First-principles data

Q: What does hybrid DFT (HSE06) give for CuMnV4O12 (#5)?
A: The computed band gap is 1.80 eV.

Task: estimate the RS-DDH result for Ca4LaB3O10 (#8) (at 7.5 GPa).
Answer: computed band gap 7.80 eV

Q: What does hybrid DFT (HSE06) give for C10H11NO4 (#2)?
A: The computed band gap is 3.69 eV.

Q: What does r²SCANh give for α-MgSO4?
A: The computed band gap is 7.62 eV.

Q: What does DFT (r2SCAN) give for CaRhP (I41md)?
A: The computed band gap is 0.00 eV.

Task: estimate the hybrid DFT (HSE06) result for LuBi3O6 (#148).
Answer: computed band gap 3.45 eV

Q: What does DD-RSH-CAM give for N2O (#62) (at 4 GPa)?
A: The computed band gap is 10.30 eV.

Q: What does DFT (r2SCAN) give for SrZn(CN2)2 (#63)?
A: The computed band gap is 3.45 eV.

Q: What does r²SCAN+rVV10 give for Rb2HfAs2S6 (#147)?
A: The computed band gap is 2.09 eV.

Task: estimate the DFT-PBEsol result for the (110) surface of Zr3Ga7 (C2/m) (7.7 Å film).
Answer: computed band gap 0.00 eV

Q: What does HSE03 give for TaCu (#63)?
A: The computed band gap is 0.00 eV.

Task: estimate the HSE03 result for ordered MgS0.8Se0.2 (#160).
Answer: computed band gap 3.52 eV

Task: estimate the hybrid DFT (HSE06) result for Ra2UPuO6 (#225).
Answer: computed band gap 2.33 eV

Q: What does r²SCAN+U+rVV10 give for CoScCl6 (#5)?
A: The computed band gap is 2.32 eV.

Q: What does DFT (LDA) give for AlB2PAs2 (#44) (+3.6% uniaxial strain along [010])?
A: The computed band gap is 0.43 eV.

Q: What does hybrid DFT (HSE06) give for SmNbO4 (#15) (remark: 4f levels left out)?
A: The computed band gap is 5.25 eV.
Experimentally, it has a band gap of 4.95 eV (monoclinic fergusonite, powder, UV-vis diffuse reflectance).

Q: What does hybrid DFT (HSE06) give for CsKSiSeS2 (#12)?
A: The computed band gap is 3.51 eV.

Q: What does HSE06+D3(BJ) give for a two-dimensional crystal of Ti2SiAsTe2 (#115) (2 layers)?
A: The computed band gap is 0.00 eV.

Task: estimate the hybrid DFT (HSE06) result for Zr4O2SbS (#187) (+0.75% shear strain between [0001] and [1-100]).
Answer: computed band gap 0.00 eV

Q: What does hybrid DFT (HSE06) give for Sc2WH6 (#225)?
A: The computed band gap is 1.52 eV.

Task: estimate the WC result for LaAg6Si2 (#123).
Answer: computed band gap 0.00 eV

Task: estimate the AM05 result for Sr2AlNbO6 (#87) (+2.4% uniaxial strain along [110]).
Answer: computed band gap 2.97 eV

Q: What does hybrid DFT (HSE06) give for Hg2CrTa2S6 (#12)?
A: The computed band gap is 0.00 eV.

Task: estimate the DFT (r2SCAN) result for FePt (#8).
Answer: computed band gap 0.00 eV
As measured, FePt (P4/mmm) has a band gap of 0 eV (metallic, no gap).